{"compound": "Cu2OZr3", "space_group": "P4132", "system": "(210) face", "method": "r²SCAN+rVV10", "work function [eV]": 3.41}
{"compound": "Bi2La3S", "space_group": "P-3m1", "method": "r²SCAN+rVV10", "permittivity at 633 nm (ε1)": 8.2, "permittivity at 633 nm (ε2)": 8.8}
{"compound": "KBaFeWO5F", "space_group": "Imm2", "method": "r²SCAN+U", "largest atomic moment [μB]": 3.49, "magnetisation [T]": 0.00, "lead of parallel spins over the best other order [meV per magnetic atom]": -4}
{"compound": "quartz-type BAsO4", "space_group": "P3121", "system": "interstitial As, in the growth that favours it most", "method": "r²SCAN with HSE06 band edges", "remark": "further charges may be stable", "formation energy with Fermi level at valence band top (charge +3) [eV]": -3.21, "formation energy with Fermi level at valence band top (charge +2) [eV]": -0.60, "formation energy with Fermi level at valence band top (charge +1) [eV]": 2.10, "formation energy with Fermi level at valence band top (charge 0) [eV]": 5.51, "formation energy with Fermi level at valence band top (charge -1) [eV]": 8.92}
{"compound": "Co2MnAl", "space_group": "Fm-3m", "system": "dilute As solute", "method": "r²SCAN", "remark": "it replaces Al; with a chemical potential of -1.0 eV for the replaced atom", "heat of solution from its element [eV]": -1.04}
{"compound": "In3GaSe4", "space_group": "P1", "system": "neutral In-on-Ga antisite (site 1 of 2), 32-atom cell", "method": "rVV10", "theoretical gap between filled and empty levels [eV]": 0.026}
{"compound": "natisite-type GeLi2O5Ti", "method": "r²SCAN+rVV10", "formation energy [eV per atom]": -2.57}
{"compound": "Hf4NiSi", "space_group": "I422", "system": "neutral vacancy on the Hf sublattice (V_Hf), supercell of 24 atoms", "method": "r²SCAN", "mean outward shift of the defect site's first shell of neighbours [Å]": -0.026, "largest shift of a host atom [Å]": 0.421}
{"compound": "hexagonal Ti3SiC2(0001) grown on tetragonal AlGaAs2(112) [zincblende (110)]", "method": "r²SCAN+rVV10", "shortest distance across [Å]": 2.54, "interface dipole [eV]": 0.36}
{"compound": "Ni12Al3Ge", "space_group": "P4/mmm", "method": "r²SCAN", "plasma frequency [eV]": 3.10, "rms Fermi velocity [×10⁵ m/s]": 2.63, "resistivity times mean free path [×10⁻¹⁶ Ω m²]": 16.1, "lowest plasma frequency [eV]": 2.71, "highest plasma frequency [eV]": 3.28, "resistivity times mean free path along best axis [×10⁻¹⁶ Ω m²]": 14.6}
{"compound": "InP (indium phosphide)", "system": "diffusion of interstitial Ge, 2+ charge state", "method": "HSE", "migration barrier (in all three dimensions) [eV]": 1.37}
{"compound": "IrMnO6Sr", "space_group": "P312", "system": "temperature: 300 K", "method": "r²SCAN+U", "median speed (heat carriers along the worst direction) [km/s]": 1.6, "median lifetime (heat carriers along the worst direction) [ps]": 13}
{"compound": "ZnTe", "space_group": "F-43m", "system": "interstitial H", "method": "HSE", "transition level above valence band (+1/-1) [eV]": 1.14, "transition level below conduction band (+1/-1) [eV]": 1.10}
{"compound": "HfK2PbTe4", "space_group": "P2/m", "method": "GGA-PBEsol", "theoretical band gap [eV]": 0.28}
{"compound": "CuNi3Si2Sr2", "space_group": "P3m1", "system": "(10-10) face, half a layer of SrNiCu termination above 2 Si", "method": "r²SCAN", "work function [eV]": 3.10}
{"compound": "CrMg24O32V3Zn4", "space_group": "P4/mmm", "method": "r²SCAN+U", "remark": "the magnetic order is undecided", "largest atomic moment [μB]": 3.14, "magnetisation [T]": 0.02, "lead of parallel spins over the best other order [meV per magnetic atom]": -53}
{"compound": "Cu2PdZn6", "space_group": "P-62m", "method": "r²SCAN", "volume [Å³ per atom]": 13.5}
{"compound": "Cu3La3Sb4", "space_group": "I-43d", "system": "(110) in-plane biaxial strain of +1.5%", "method": "r²SCAN", "volume [Å³ per atom]": 24.7}
{"compound": "Cu2CaGeTe4", "space_group": "I-42m", "system": "-2.4% biaxial strain in the (100) plane, other dimensions held", "method": "PET-OMat-S+D3(BJ) (machine-learned potential)", "lowest optical phonon at the zone centre (negative if imaginary) [cm⁻¹]": -32.97}
{"compound": "Au4Ca2InZn3", "space_group": "P-4m2", "method": "r²SCAN", "mean Bader charge (Ca) [e]": 1.48, "mean Bader charge (Au) [e]": -1.02, "mean Bader charge (Zn) [e]": 0.24, "mean Bader charge (In) [e]": 0.41}
{"compound": "Br10Mg3Rb4", "space_group": "I4/mmm", "method": "r²SCAN+rVV10", "hole mass (in the ab plane) [m_e]": 1.9, "hole mass (along c) [m_e]": 32}
{"compound": "CsKRb2Te2", "space_group": "P-3m1", "method": "TM", "electron effective mass [electron masses]": 0.26}
{"compound": "Au8Mg2Pd", "space_group": "C2/m", "method": "r²SCAN", "states at Fermi level with spin-orbit coupling [per eV per atom]": 0.27}
{"compound": "Pu2(CN2)3", "space_group": "C2/m", "method": "r²SCAN", "vibrational free energy (50 K) [meV/atom]": 102, "vibrational free energy (100 K) [meV/atom]": 100, "vibrational free energy (200 K) [meV/atom]": 90, "vibrational free energy (298 K) [meV/atom]": 72, "vibrational free energy (600 K) [meV/atom]": -13, "vibrational free energy (1000 K) [meV/atom]": -176}
{"compound": "Cd3Te2S", "space_group": "P3m1", "method": "HSE06 with spin–orbit coupling", "undoped Seebeck coefficient (a, 600 K) [μV/K]": -133, "undoped Seebeck coefficient (a, 900 K) [μV/K]": -111, "undoped Seebeck coefficient (c, 600 K) [μV/K]": -685, "undoped Seebeck coefficient (c, 900 K) [μV/K]": -498}
{"compound": "AlGa2Sb3", "space_group": "I-4m2", "method": "r²SCAN+rVV10", "electron effective mass [electron masses]": 0.11}
{"compound": "TlAmBr3", "space_group": "Cmcm", "method": "HSE", "theoretical least direct gap [eV]": 1.66}
{"compound": "monoclinic strontium carbide", "method": "GGA-PBEsol", "density [g/cm³]": 3.312, "mean distance to the nearest neighbour [Å]": 1.749, "lattice constant a [Å]": 6.953, "lattice constant b [Å]": 4.372, "lattice constant c [Å]": 7.728, "β of the conventional cell [°]": 107.7, "measured": "a = 7.045, b = 4.468, c = 7.684 Å (powder X-ray diffraction, on the paper's own axes); SrC2 (tetragonal, I4/mmm): density = 3.2 g/cm³"}
{"compound": "AlTaO4", "space_group": "C2/m", "system": "Ta vacancy, in the growth that favours it most", "method": "r²SCAN with HSE06 band edges", "formation energy with Fermi level at valence band top (charge +2) [eV]": 5.26, "formation energy with Fermi level at valence band top (charge +1) [eV]": 6.21, "formation energy with Fermi level at valence band top (charge 0) [eV]": 7.50, "formation energy with Fermi level at valence band top (charge -1) [eV]": 9.38, "formation energy with Fermi level at valence band top (charge -2) [eV]": 12.32}
{"compound": "CaOSeZn", "space_group": "P63mc", "method": "r²SCAN", "remark": "without LO-TO splitting", "highest zone-center phonon [cm⁻¹]": 602}
{"compound": "LaNOV", "space_group": "P4/nmm", "method": "r²SCAN", "magnetic moment [μB per atom]": 0.00}
{"compound": "C20H24CoN14O4", "space_group": "P-1", "method": "r²SCAN+rVV10", "shear modulus [GPa]": 6.3, "Young's modulus [GPa]": 16.9, "Poisson ratio": 0.34, "density [g/cm³]": 1.66, "hydrostatic bulk modulus [GPa]": 12.6, "universal anisotropy index": 7.5}